Zn$_{4}$Se$_{3}$SF$_{4}$ (P1) by PBEsol -> formation energy -1.27 eV/atom
Ga$_{2}$Ru (I4/mmm) by PET-OMAD-S (machine-learned potential) -> formation energy -0.37 eV/atom [observed: Ga2Ru (Fddd): formation enthalpy = -123 kJ/mol, or -0.4249 eV/atom (powder, high-temperature direct synthesis calorimetry)]
ZnCuZr (P-6m2) by r2SCAN -> formation energy -0.23 eV/atom
La$_{2}$BaS$_{4}$ (Pnma) by r2SCAN+rVV10 -> formation energy -2.53 eV/atom
LaOs2 (P63/mmc) by optB88-vdW -> formation energy -0.13 eV/atom
MoWTi4Al6 (Cm) by PBEsol -> formation energy -0.27 eV/atom
CdPb$_{2}$S$_{3}$ (P-3m1) by PBEsol -> formation energy -0.53 eV/atom
NiSr$_{4}$Sb$_{3}$O$_{12}$ (Im-3m) by r2SCAN+U -> formation energy -2.30 eV/atom
BiSbS4 (Cmc21) by vdW-DF-cx -> formation energy -0.30 eV/atom
Mo$_{3}$Ta$_{2}$ (C2/m) by SCAN -> formation energy -0.11 eV/atom
In6Te2S (C2/m) by mBEEF (remark: doubtful: it includes the strain energy of another functional's geometry) -> formation energy -0.22 eV/atom
W$_{2}$NbTiC$_{3}$ (Cm) by r2SCAN -> formation energy -0.51 eV/atom